Calculated properties

compound  symmetry  system  method  atomic volume [A^3/atom]  expt.
CoTl2LiF6  P-3m1, No. 164  -  r2SCAN+U  14.7  -
PtZr  Cmcm, No. 63  -  r2SCAN  19.1  PtZr (Pm-3m): volume 18.13 Å³/atom (diffraction)
PdMgSi  P-62m, No. 189  -  r2SCAN  15.9  -
tetragonal titanium(II) hydride  -  at 9 GPa  LDA  6.5  TiH2 (I4/mmm) at ambient pressure: volume 7.25 Å³/atom (diffraction)